Simulation summary

r²SCAN+rVV10 run on orthorhombic Ga2Te5 [Cmc21], temperature: 600 K finished: κ_L = 1.2 W/m·K, lattice thermal conductivity without isotope scattering = 1.3 W/m·K, phonon thermal conductivity for a grain size of 100 nm = 1.0 W/m·K, lattice thermal diffusivity α_L = 0.98 mm²/s, volumetric specific heat at constant volume = 1.27 MJ/(m³ K), heat-capacity-weighted anharmonic linewidth-to-frequency ratio in percent = 3.6
DFT-r2SCAN run on hexagonal Ti [P63/mmc] finished: net magnetization = 0.031 T, DOS spin polarization at E_F = 10 %
DFT-PBE run on γ-InSe finished: E_f = -0.52 eV per atom [experimental value: formation enthalpy = -118 kJ/mol, or -0.611 eV per atom (at 298 K)]
r²SCAN+rVV10 with HSE06 band edges run on InN (0001)A on an InSiTe3 (0001) substrate finished: band offset VBM(InN) − VBM(InSiTe3) = -0.945 eV, band offset CBM(InN) − CBM(InSiTe3) = -1.13 eV
DFT-PBEsol run on rhombohedral Zn2In2S5 [R3m] finished: E_f = -0.62 eV per atom
r²SCAN+rVV10 run on monoclinic K2TeCl6 finished: per-axis rms displacement of K atoms from equilibrium at 0 K = 0.075 Å, per-axis rms displacement of Te atoms from equilibrium at 0 K = 0.044 Å, per-axis rms displacement of Cl atoms from equilibrium at 0 K = 0.070 Å
PET-OMat-S (machine-learned potential) run on orthorhombic Sc6CoNi [Pmmm] finished: lowest optical phonon frequency at Γ (imaginary shown as negative) = 89.51 1/cm
DFT-r2SCAN run on hexagonal HoCuAl [P-62m] finished: interband contribution to ε_2 at 0.5 eV = 47, interband contribution to ε_2 at 0.75 eV = 37, interband contribution to ε_2 at 1 eV = 31, interband contribution to ε_2 at 1.25 eV = 24, interband contribution to ε_2 at 1.5 eV = 25, interband contribution to ε_2 at 2 eV = 18